Simulation summary

We ran PBEsol on InGa7P8 [Amm2] and found that its lattice constant a is 7.774 Å, its lattice constant b is 7.771 Å and its lattice constant c is 10.98 Å.

When AgVSe2 [Pbcm] is calculated with r2SCAN shifted to the HSE06 gap, the refractive index at long wavelengths is 3.44, the electronic permittivity is 11.8, the refractive index at 589 nm is 2.89, the birefringence at long wavelengths is 0.216, the birefringence at 589 nm is 1.159 and the onset of direct absorption at 1 per μm is 1.41 eV.

Measurements on C6H10N6O4 (P-1) find a volume of 9.09 Å³/atom (293 K, diffraction). We ran r2SCAN+rVV10 on C6H10N6O4 [P-1] and found that its volume is 8.5 Å³/atom.

When p-type carriers in Cu2InGaS4 [I-42m] is calculated with HSE06+SOC, the Seebeck coefficient at 300 K (doping 1e+18 per cm³) is 566 μV/K, the Seebeck coefficient at 300 K (doping 1e+19 per cm³) is 370 μV/K, the Seebeck coefficient at 300 K (doping 1e+20 per cm³) is 193 μV/K and the Seebeck coefficient at 300 K (doping 1e+21 per cm³) is 67 μV/K.

We ran r2SCAN+SOC on Sr2TeSe [R3m] and found that its valence spin splitting is 0.00 meV, its conduction spin splitting is 0.00 meV and its conduction spin splitting coefficient α is 0.07 eV Å.

When Lu2Sc3S6 [C2/m] is calculated with r²SCAN, the formation energy is -2.23 eV/atom.

When boron carbide [Cm] is calculated with r²SCAN, the strongest infrared line is 1620 cm-1, the strongest infrared line's intensity is 482 km/mol, the total infrared intensity is 1564 km/mol and the highest polar longitudinal frequency is 1651 cm-1.

When indium titanate [Pnma] is calculated with r²SCAN, the nearest neighbours (Ti–O) is 1.81 Å and the nearest neighbours (In–O) is 2.12 Å.